Computed values

tetragonal Zn3RhSc4 [P4/mmm, no. 123] was studied in r2SCAN, where its 3d orbital population per Sc atom (occupied states) equals 2.0, its occupied Sc 3d band centre relative to EF equals -1.83 eV, its 4d orbital population per Rh atom (occupied states) equals 8.5, its occupied Rh 4d band centre relative to EF equals -2.90 eV, its 3d orbital population per Zn atom (occupied states) equals 9.9 and its occupied Zn 3d band centre relative to EF equals -7.25 eV. Within r2SCAN+rVV10, monoclinic pertechnetyl fluoride [P21/c, no. 14] is found to have a G-modulus of 17.6 GPa, an elastic modulus of 43.2 GPa, a Poisson's ratio σ of 0.22, a theoretical density of 4.21 g/cm3, a B of 24.3 GPa and an A^U of 1.1. monoclinic IrLaF7 [P21/c, no. 14] was studied in r2SCAN, where its mean on-site interatomic force constant (IFC) for La equals 213 N/m, its mean on-site interatomic force constant (IFC) for Ir equals 811 N/m and its mean on-site interatomic force constant (IFC) for F equals 137 N/m. Within r2SCAN+rVV10, NaCdInCl4 [P21/m] is found to have an electric field gradient Vzz at Na of -0.56 ×10²¹ V/m², an electric field gradient asymmetry η at the sodium nucleus of 0.22, an absolute value of eQV_zz/h at the sodium nucleus of 1.40 MHz, a highest NQR transition frequency for Na of 0.707 MHz, an electric field gradient Vzz at Cd of -4.96 ×10²¹ V/m² and an electric field gradient asymmetry η at the cadmium nucleus of 0.59. Within r2SCAN, tetragonal Ga2AgZr2 [P4/mbm, no. 127] is found to have a Bader partial charge averaged over Zr sites of 1.38 e, a Bader partial charge averaged over Ag sites of -0.90 e and a Bader partial charge averaged over Ga sites of -0.93 e. Within r2SCAN, orthorhombic BiGa2In4 [Cmmm, no. 65] is found to have an occupied Ga 4p band centre relative to EF of -3.76 eV, a 6s orbital population per Bi atom (occupied states) of 1.8, an occupied Bi 6s band centre relative to EF of -10.65 eV, a 6p orbital population per Bi atom (occupied states) of 3.1 and an occupied Bi 6p band centre relative to EF of -2.69 eV. triclinic Ca2Se3O8 [P-1, no. 2] was studied in HSE06, where its computed lowest direct bandgap equals 4.98 eV and its computed energy gap including spin-orbit interaction equals 4.92 eV. Within r2SCAN, tetragonal MnHf2B2 [P4/mbm, no. 127] is found to have a product of resistivity and electron mean free path along the least favourable axis of 37.8 ×10⁻¹⁶ Ω m². Within r2SCAN shifted to the HSE06 gap, rhombohedral HfU3Na4N8 [R-3m, no. 166] is found to have a computed blueshift of the absorption onset from the bandgap of 0.02 eV, a threshold energy for direct absorption of 10 per micrometer of 2.54 eV, an absorption coefficient at 589 nm from direct transitions of 0.00 per μm and a photovoltaic efficiency limit of a 0.5 μm film from direct optical transitions of 9.3 %. tetragonal TaCrScO6 [P42nm, no. 102] was studied in r2SCAN+U, where its DOS effective mass md* of the conduction band equals 6.9 m_0, its effective density of states in the conduction band at 300 K equals 4.6e+20 cm⁻³, its gap to the next-higher conduction band in the same spin channel equals 0.00 eV, its energy of the opposite-spin conduction band minimum above the CBM equals 1.76 eV, its mh equals 2.1 m_0 and its effective hole mass for density of states calculations equals 1.7 m_0. Within r2SCAN, trigonal Sn3Sb2Se6 [P-31m, no. 162] is found to have a density of states within about 0.4 eV of the Fermi energy of 0.139 states/eV per atom. Within r2SCAN+rVV10, AgCd2GaTe4 [I-42m] (temperature: 300) is found to have a lattice thermal conductivity along the c axis at 300 K (BTE, r2SCAN) of 2.10 W/(m·K). Within r2SCAN, CaNiIr2Ga4 [R-3m] is found to have an average Bader volume of Ca of 14.5 Å3, an average Bader volume of Ni of 11.3 Å3, an average Bader volume of Ir of 23.4 Å3 and an average Bader volume of Ga of 15.0 Å3. Within r2SCAN+rVV10, chalcopyrite copper gallium telluride is found to have a DOS effective mass md* of the conduction band of 0.088 m_0, an effective density of states in the conduction band at 300 K of 6.6e+17 cm⁻³, a ΔE to next CB of 0.61 eV, a mh of 0.43 m_0, an effective hole mass for density of states calculations of 0.73 m_0 and a valence-band effective DOS at 300 K of 1.6e+19 cm⁻³. In the lab, CuGaTe2 (I-42d) shows a hole mass of 0.65 m_e (powder, doped, 300 K, density-of-states mass from measured Seebeck and Hall data). Within r2SCAN, rhombohedral GaCdSbTe [R3m, no. 160] ((0001) in-plane biaxial strain of +0.75%) (remark: without LO-TO splitting) is found to have a maximum zone-center phonon frequency (no LO-TO splitting) of 202 cm⁻¹. rhombohedral PdBa4N2Br [R-3m, no. 166] was studied in r2SCAN+rVV10, where its first-stage gravimetric Mg uptake capacity equals 1.3 %. cubic Bi3SrBa4O12 [Im-3m, no. 229] was studied in r2SCAN, where its real relative permittivity (n² − k²) at 633 nm equals 4.6 and its imaginary permittivity ε″ at 633 nm equals 0.30. Fm-3m TiN(100) on I4/mmm Pr2O2Te(103) was studied in r2SCAN+rVV10 (remark: this method failed a lab check: work of separation), where its work per unit area to separate the interface into two free surfaces equals 0.970 J m⁻². 2H-tungsten ditelluride [P63/mmc, no. 194] (+2% [0001] uniaxial strain, lateral dimensions fixed) was studied in LDA, where its computed min. direct gap equals 0.976 eV. anhydrite (calcium sulfate) was studied in a hybrid's calculation of manganese's light (HSE06 ΔSCF on r2SCAN+U's structure, scaled to measurement), where its Mn²⁺ photoluminescence (PL) energy equals 2.56 eV. tetragonal IrRhY2 [P4/mmm, no. 123] was studied in r2SCAN, where its 4d orbital population per Y atom (occupied states) equals 2.0, its occupied Y 4d band centre relative to EF equals -2.68 eV, its 4d orbital population per Rh atom (occupied states) equals 8.4, its occupied Rh 4d band centre relative to EF equals -2.39 eV, its 5d orbital population per Ir atom (occupied states) equals 8.1 and its occupied Ir 5d band centre relative to EF equals -2.57 eV. Co4NiPtGa6 [I4/mmm] was studied in HISS, where its density of states within about 0.4 eV of the Fermi energy equals 0.179 states/eV per atom. orthorhombic selenium trioxide [Cmcm, no. 63] was studied in LDA (remark: doubtful: it relaxed to a cell whose proportions differ from the given one's by over 8%), where its volume equals 17 A^3/atom. As measured, SeO3 (P-421c) has a volume of 15.32 Å³/atom (diffraction). N-type carriers in monoclinic Ge5Te4Se [C2/m, no. 12] was studied in r2SCAN + SOC (remark: The undoped crystal's own electrons and holes change the coefficient by 10 μV/K or more up to 10¹⁸ per cm³ at 300 K, up to 10¹⁹ at 600 K and up to 10²⁰ at 900 K, and the second set's often at heavier doping and lower temperature too. Those values, of which some even have their sign reversed, hang on the gap, and on giving electrons and holes the same relaxation time. r2SCAN usually makes a gap too narrow. HSE06 gives these bands a gap of 0.28 eV), where its (S²σ/τ)_max at T = 300 K equals 39 ×10¹⁰ W/(m K² s), its (S²σ/τ)_max at T = 600 K equals 130 ×10¹⁰ W/(m K² s) and its (S²σ/τ)_max at T = 900 K equals 220 ×10¹⁰ W/(m K² s). orthorhombic AcCmZr2O7 [Imma, no. 74] was studied in r2SCAN shifted to the HSE06 gap, where its threshold energy for direct absorption of 1 per micrometer equals 5.15 eV, its computed blueshift of the absorption onset from the bandgap equals 0.41 eV, its threshold energy for direct absorption of 10 per micrometer equals 6.11 eV, its absorption coefficient at 589 nm from direct transitions equals 0.00 per μm and its photovoltaic efficiency limit of a 0.5 μm film from direct optical transitions equals 0.0 %. Within r2SCAN, rhombohedral Nb3AsP6O24 [R3, no. 146] is found to have a non-SOC r2SCAN band gap of 2.33 eV. N-type carriers in hexagonal BaNaP [P-62m, no. 189] was studied in r2SCAN + SOC, where its Seebeck coefficient S at T = 600 K and doping concentration 1e+18 cm⁻³ equals -500 μV K⁻¹, its Seebeck coefficient S at T = 600 K and doping concentration 1e+19 cm⁻³ equals -306 μV K⁻¹, its Seebeck coefficient S at T = 600 K and doping concentration 1e+20 cm⁻³ equals -134 μV K⁻¹ and its Seebeck coefficient S at T = 600 K and doping concentration 1e+21 cm⁻³ equals -40 μV K⁻¹. Within r2SCAN with HSE06 band edges, a N dopant on an O site (NO) in Aurivillius-phase calcium bismuth tantalate [Cmc21, no. 36] (Wyckoff position 8b at (0.09, 0.45, 0.15)) is found to have a no. of unpaired electrons for defect charge +2 of 1, a no. of unpaired electrons for defect charge +1 of 0.00 and a no. of unpaired electrons for defect charge -1 of 0.00. Within r2SCAN+rVV10, triclinic C14H17N3 [P-1, no. 2] is found to have a minimum C–H interatomic distance of 1.08 Å, a minimum C–N interatomic distance of 1.16 Å and a NN C–C separation of 1.37 Å. Within r2SCAN, monoclinic InPt2SrSb [P21/m, no. 11] is found to have an ε2^inter(0.5 eV) of 59, an ε2^inter(0.75 eV) of 34, an ε2^inter(1 eV) of 25, an ε2^inter(1.25 eV) of 19, an ε2^inter(1.5 eV) of 17 and an ε2^inter(2 eV) of 13. monoclinic Sr4O3F2 [C2/m, no. 12] was studied in r2SCAN, where its ΔHf equals -3.3 eV per atom. Within r2SCAN+rVV10, monoclinic SnPdS3 [C2/m, no. 12] is found to have an electric field gradient Vzz at Sn of -1.08 ×10²¹ V/m² and an electric field gradient asymmetry η at the tin nucleus of 0.95.